DFT results

Calculations on CoLaGe3 in I4mm with r2SCAN meta-GGA yield a r2SCAN electron-phonon resistivity at 300 K in the lowest-resistivity direction of 23.74 micro-ohm cm, a ρ_max/ρ_min over crystal directions in r2SCAN of 1.18, a Ziman resistivity ρe-ph at T = 77 K (r²SCAN) of 3.99 micro-ohm cm, a phonon-limited temperature coefficient of resistivity α (r2SCAN, 300 K) of 0.36 % per K, an electron momentum relaxation time at 300 K (Drude model) of 15.3 fs and a ħω_p (r²SCAN) of 3.49 eV. Calculations on Ca3Er4Rh2Po2 in Imm2 with r2SCAN meta-GGA (remark: 4f moments left out) yield a largest site-resolved magnetic moment of 0.12 μB, a magnetisation μ0M of 0.05 T and an unsigned degree of spin polarisation at EF of 17 %. Calculations on NiCuNaF6 in R3 with r2SCAN+U yield a mass per unit volume of 4.01 g/cm3. Calculations on PtAgCu2 in I-4m2 with MACE-MPA-0 (machine-learned potential) (remark: without LO-TO splitting) yield a highest Γ-point phonon frequency of 192 cm^-1. Calculations on GaBP2 in R3m with PBEsol on HSE06 bands+SOC yield a hole drift mobility μp (⊥ c, T = 300 K) of 724.0 cm²/(V s), a c-axis μp at 300 K of 252.2 cm²/(V s), a μh along the stress axis at 300 K of 724.0 cm²/(V s) and a 300 K mobility of holes averaged over directions perpendicular to the stress of 488.1 cm²/(V s). Experimentally, Ga2Au (Fm-3m) has a volume of 18.57 Å³/atom (diffraction). Calculations on fluorite-type Ga2Au with revPBE yield an average volume per atom of 20.9 A^3/atom. Calculations on Sb2AsO8P in P-1 with DD-r2SCANH with spin-orbit coupling yield a theoretical E_gap of 6.23 eV. Calculations on CsCuSe in Cmce with r2SCAN+rVV10 yield a formation energy per atom of -0.80 eV atom⁻¹.